Computed values

The (110) surface of tetragonal C₂₄H₂₀BNa (sodium tetraphenylborate) (space group I4̄2m) (H-terminated, with C beneath, from the bulk band edges) was studied in r2SCAN+rVV10, where its conduction band minimum below the vacuum level equals 1.53 eV.
skutterudite CeOs₄P₁₂ was studied in PBE0, where its lattice constant a equals 8.050 angstrom. As measured, it has a = 8.075 Å (skutterudite).
Within r²SCAN, HgCd5Se2Te4 (space group P3m1) is found to have a calculated bandgap of 0.41 eV.
The (110) surface of VW (space group Fd-3m) (8.7 Å film) was studied in r²SCAN, where its workfunction equals 4.87 eV.
Within r2SCAN+SOC, triclinic SrBiO(AsO₄) (space group P1̄) is found to have a spin splitting ΔEVB of 0.00 meV, a spin-splitting coefficient αVB of 0.00 eV Å, a conduction-electron spin splitting of 0.00 meV and a k-linear conduction-band spin-splitting coefficient of 0.00 eV Å.
sillimanite (Al₂SiO₅) (space group Pnma) was studied in r²SCAN, where its calculated bandgap equals 5.98 eV. In the lab, it shows a band gap of 9.1 eV (single crystal, XPS valence edge plus core-level electron energy loss onset).
Within r²SCAN, trigonal HfCo₈Zn₃ (space group P3m1) is found to have a formation energy per atom of -0.03 eV per atom.
Within r²SCAN, L21 YbPd₂Sn is found to have a magnetic moment on the ytterbium atom of 0.41 Bohr magnetons. In experiments on it, the ordered moment is 1.6 μB (for Yb, rare-earth Mössbauer spectroscopy).
tetragonal YScP₂ (space group P4/mmm) was studied in r²SCAN, where its reflectivity at 450 nm equals 38 %, its reflectivity at 550 nm equals 39 %, its reflectivity at 633 nm equals 40 % and its reflectivity at 650 nm equals 40 %.
Within HSE06, trigonal KCa₇Si₃O₁₂F₃ (space group P31c) is found to have a calculated bandgap of 6.58 eV.
tetragonal CaAc₂Si₂ (space group P4/mbm) was studied in r²SCAN, where its interband part of Im ε(ω) at a photon energy of 3 eV equals 14 and its interband part of Im ε(ω) at a photon energy of 5 eV equals 7.0.
Within r²SCAN, the orthorhombic TaPt₃(010) surface (space group Pmmn) (terminated by a half-occupied layer of TaPt, with 2 Pt beneath) is found to have a workfunction of 4.64 eV.
Within HSE06, monoclinic Sr₂BiAuO₆ (space group C2/m) is found to have an ε∞ of 4.55, an optical index n of 2.13, a refractive index anisotropy (Δn) of 0.237, a sub-gap reflectivity R of 0.131 and an optical polarizability of 19.6 Å³ per formula unit.
Indium-site nickel (Ni_In) in orthorhombic ordered InAs₀.₇₅P₀.₂₅ (space group Pmm2) was studied in r2SCAN+rVV10, against HSE06's band edges, where its energy of the defect's acceptor level (E_VBM = 0) equals 0.42 eV and its deepest defect energy level (above the VBM or below the CBM, whichever is closer) equals 0.21 eV.
Within r²SCAN, orthorhombic BaGa₂ (space group Imma) is found to have an absorption cross section per unit volume of a small sphere in water from 400 to 700 nm of 10 μm²/μm³ and an absorption cross section per unit volume of a small sphere in water from 700 to 1350 nm of 3.1 μm²/μm³.
Within r2SCAN+rVV10, monoclinic C₁₂H₁₀Cl₂HgN₄O₂ (space group P2/c) is found to have a calculated bandgap of 2.98 eV.
Within r²SCAN, tetragonal Sc₃MnRh₄ (space group P4/mmm) is found to have a DOS at EF of 0.25 per eV per atom.
Within r2SCAN+rVV10, tetragonal NaIn₅Te₈ (space group I4̄m2) is found to have a formation energy per atom of -0.47 eV per atom.
Within r2SCAN+rVV10, rhombohedral ordered Cd₀.₈Zn₀.₂Se (space group R3m) is found to have an energy above the ground-state hull of 18 meV/atom, an atomisation energy per atom of 2.78 eV per atom and a theoretical density of 5.56 g/cc.
orthorhombic TaNbGe (space group Fmmm) (with the lattice vectors of TaNbSi) was studied in GGA-PBEsol, where its lowest zone-centre optic mode frequency (negative when imaginary) equals 95.16 cm-1.
Within r²SCAN, MnNiRhGe (space group I-4m2) is found to have a reflectivity at 450 nm of 49 %, a reflectivity at 550 nm of 50 %, a reflectivity at 633 nm of 51 % and a reflectivity at 650 nm of 51 %.
Within r²SCAN, Zr3VFe8 (space group R3m) is found to have a volume per atom of 14.4 Å³/atom.
monoclinic RhPd₃Sn₄ (space group Pm) was studied in r²SCAN, where its Rh 4d partial density of states at the Fermi level per eV per Rh atom equals 0.36, its Pd 4d partial density of states at the Fermi level per eV per Pd atom equals 0.14, its Sn 5s partial density of states at the Fermi level per eV per Sn atom equals 0.057 and its Sn 5p partial density of states at the Fermi level per eV per Sn atom equals 0.23.
Hole carriers in orthorhombic AgBi₂InS₅ (space group Cmc2₁) was studied in HSE06+SOC, where its Seebeck coefficient (1e+18 cm⁻³ doping, 300 K) equals 543 μV K⁻¹, its Seebeck coefficient (1e+19 cm⁻³ doping, 300 K) equals 347 μV K⁻¹, its Seebeck coefficient (1e+20 cm⁻³ doping, 300 K) equals 170 μV K⁻¹ and its Seebeck coefficient (1e+21 cm⁻³ doping, 300 K) equals 49 μV K⁻¹.